formula  symmetry  system  method  remark  result  experiment
β-lithium orthophosphate  -  -  r2SCAN+rVV10  -  largest longitudinal-mode acousto-optic figure of merit 0.25 10⁻¹⁵ s³/kg; maximum Brillouin figure of merit n⁷p²/(ρv) 24.0 10⁻⁹ m² s/kg; pressure dependence of the mean index of refraction d⟨n⟩/dP 2.53 10⁻³ per GPa; maximum stress-optic coefficient 1.31 per TPa  -
Ag$_{2}$VF$_{6}$  P4$_{2}$/mnm  -  r2SCAN+U  -  maximum integrated spin magnetization within an atomic sphere 0.79 Bohr magnetons; average spin splitting in the highest 1 eV of occupied states 0.017 eV; avg. spin splitting (CBM to CBM + 1 eV) 0.010 eV; ΔE (lowest non-altermagnetic order minus lowest altermagnetic order) 0.1 meV per magnetic atom  -
ScTi$_{3}$Co$_{3}$Pd$_{9}$  R-3m  double counting: fixed, bands: pbesol, kelvin: 600  PBEsol+DMFT at 600 K with a fixed double counting, paramagnetic  -  DMFT-calculated electronic gap of the paramagnet 0.0 eV; DMFT mass enhancement 1.92; electronic specific heat coefficient γ per formula unit from dynamical mean-field theory 83.3 mJ/(mol K²); maximum single-axis long-lived local moment of the paramagnetic phase from DMFT 0.76 Bohr magnetons; maximum root-mean-square z component of the instantaneous local moment in DMFT 1.62 Bohr magnetons  -
melilite-type Ba$_{2}$ZnGe$_{2}$O$_{7}$  -  calculated at 300 K  r²SCAN  -  heat-carrier mean free path (median) 43 nm; v$_{median}$ of heat-carrying phonons 2.3 km s⁻¹; median lifetime of heat-carrying phonons 17 ps  -
NiPdPt$_{4}$  P4/mmm  -  r²SCAN  -  optical dielectric constant (real part, 633 nm) -20; imaginary dielectric function ε$_{2}$(633 nm) 21  -
Ni$_{4}$Rh$_{7}$Ir  P-1  -  r²SCAN  -  Ni-site μ$_{spin}$ magnitude (incl. SOC) 0.87 Bohr magnetons; Ir-site μ$_{spin}$ magnitude (incl. SOC) 0.24 Bohr magnetons; total m$_{s}$ (with SOC) 6.63 μB per formula unit  -
Li$_{3}$YPt$_{2}$  P-3m1  (01-13) surface  r²SCAN  -  E$_{vac}$ − E$_{F}$ 3.2 eV  -
K$_{3}$Ca$_{2}$RhO$_{6}$  C2/m  -  r²SCAN  -  spacing between the uppermost valence band and the next one of like spin 0.31 eV  -
V$_{3}$WSe$_{8}$  Cm  calculated at 600 K  r2SCAN+rVV10  -  phonon thermal conductivity along the a axis 1.1 W m⁻¹ K⁻¹; lattice thermal conductivity along the b axis 15 W m⁻¹ K⁻¹; κ$_{lat}$ (c axis) 8.4 W m⁻¹ K⁻¹  -
pyrite-type MgSe$_{2}$  -  -  r²SCAN  -  G$_{VRH}$ 34.03 GPa; polycrystalline Young's modulus (Hill) 84.78 GPa; stiffness matrix element C11 100.2 GPa; stiffness matrix element C12 33.30 GPa; stiffness matrix element C44 34.43 GPa  -
hexagonal GdPdAl  -  -  r²SCAN  -  magnetization 1.42 T; DOS spin polarization at E$_{F}$ 6 %  -
ZrTiMo  P3m1  -  PBEsol  without LO-TO splitting  highest optical phonon frequency at Γ 210 cm⁻¹  -
Ag2CuAl3  P4/mmm  -  PBEsol  -  incompressibility 108 GPa  -
Cu2InAlSe4  I-4  -  r²SCAN  -  B/G ratio 2.47; longitudinal wave speed c$_{L}$ 4.40 km s⁻¹; shear-wave speed c$_{s}$ 2.25 km s⁻¹; average elastic wave velocity v$_{m}$ 2.53 km s⁻¹; Debye temperature 264 K; κ$_{min}$ 0.61 W m⁻¹ K⁻¹  -
GeIBr$_{2}$  C2/m  P = 2 GPa  HSE06+D3  without LO-TO splitting  highest optical phonon frequency at Γ 329 cm⁻¹  -
AlSbO$_{3}$  R-3  -  r2SCAN+rVV10  -  ΔE$_{hull}$ 1 meV atom⁻¹; cohesive energy 5.43 eV per atom; theoretical density 4.70 g cm⁻³; formation energy per atom including spin-orbit coupling -2.407 eV per atom  -
ordered Ga$_{0.25}$Al$_{0.75}$N  Amm2  under biaxial strain of -1% in the (001) plane  HSEsol  -  calculated minimum direct band gap 4.441 eV  Ga0.25Al0.75N (alloy, wurtzite, P63mc): band gap = 5.25 eV (film, 300 K, deep-UV photoluminescence)
CsAlP$_{2}$Se$_{3}$S$_{4}$  C2  -  r2SCAN+rVV10 shifted to the HSE06 gap  -  direct absorption onset at α = 1 μm⁻¹ 2.96 eV; calculated optical absorption onset relative to E$_{g}$ 0.01 eV; direct absorption onset at α = 10 μm⁻¹ 3.26 eV; direct absorption coefficient at 589 nm 0.00 per μm; maximum theoretical PV efficiency for a 0.5-micrometer-thick absorber (direct absorption only) 4.9 %  -
Cd5OSe4  I-4m2  -  r²SCAN  without LO-TO splitting  highest optical phonon frequency at Γ 348 cm⁻¹  -
Pt$_{2}$Cu$_{3}$Ga  C2/c  -  r²SCAN  -  hyperbolic bandwidth 0.00 eV; interband ε$_{2}$ averaged over 800–2500 nm 23  -
TmCrTeO$_{6}$  P-31c  -  HSE06  4f moments left out  maximum absolute local magnetic moment on Cr (atomic-sphere integration) 2.45 Bohr magnetons  -
Rb$_{3}$UNp$_{2}$S$_{6}$  C2/m  -  r2SCAN+rVV10  -  ΔE$_{f}$ -1.9 eV per atom  -
Hf$_{2}$VPt  P4/mmm  -  r²SCAN  -  unscreened intraband plasma energy 4.33 eV; smallest eigenvalue of the unscreened plasma frequency tensor 3.64 eV; lowest plasmon energy ħω_pl 13.48 eV; solar absorptance of an opaque sample 45 %; light transmittance τ$_{v}$ of a 10 nm layer 22 %; hyperbolic bandwidth 0.00 eV  -
Fd-3m LaMg2(111) on P4/nmm CuMnAs(110)  -  -  r2SCAN+rVV10  -  separation work 2.10 J m-2; d$_{min}$ (film–substrate) 2.58 Å; contact potential difference Φ(LaMg$_{2}$) − Φ(CuMnAs) -1.02 eV  -
Ta$_{5}$B$_{6}$  Cmmm  -  r²SCAN  -  stiffness coefficient c$_{44}$ 261 GPa; stiffness coefficient c$_{55}$ 271 GPa; stiffness coefficient c$_{66}$ 215 GPa  -
V$_{2}$FeB$_{2}$  P4/mbm  -  r²SCAN  -  closest B–B contact distance 1.76 Å; d$_{NN}$(Fe–B) 2.24 Å; d$_{NN}$(V–B) 2.24 Å  -
Pd$_{3}$Au$_{2}$Zn  Cmmm  -  r²SCAN  -  Pd-4d N(E$_{F}$) per eV per Pd atom 0.15; Au-5d N(E$_{F}$) per eV per Au atom 0.088; Zn-3d N(E$_{F}$) per eV per Zn atom 0.004  -
Rh$_{5}$GaP  P4/mmm  -  MACE-MPA-0 (machine-learned potential)  -  stiffness matrix element C44 75.78 GPa; isotropic Poisson ratio (VRH) 0.337; polycrystalline longitudinal sound velocity 5.658 km s⁻¹; transverse sound velocity v$_{t}$ of the polycrystalline aggregate 2.804 km s⁻¹; Debye temperature (elastic) 386.6 K  -
BaPt3P3  Pm-3n  -  r²SCAN  -  Ba-5d N(E$_{F}$) per eV per Ba atom 0.36; Pt-5d N(E$_{F}$) per eV per Pt atom 0.50; P-3p N(E$_{F}$) per eV per P atom 0.57  -
Y2Pd2Al3  C2/m  -  r²SCAN  -  hyperbolic bandwidth 0.00 eV; interband ε$_{2}$ averaged over 800–2500 nm 40  -
silver zinc phosphate  P2$_{1}$/c  point defect Cl$_{O}$, at (0.07, 0.12, 0.19), Wyckoff 4e, for the growth condition that minimizes the defect's E$_{f}$  r2SCAN with HSE06 band edges  -  formation energy (E$_{F}$ = E$_{g}$/2) 2.53 eV  -
FeNiAl$_{2}$  Fm-3m  -  r²SCAN  -  absorption cross section per unit volume of a small sphere in water from 400 to 700 nm 22 μm²/μm³; absorption cross section per unit volume of a small sphere in water from 700 to 1350 nm 4.6 μm²/μm³  -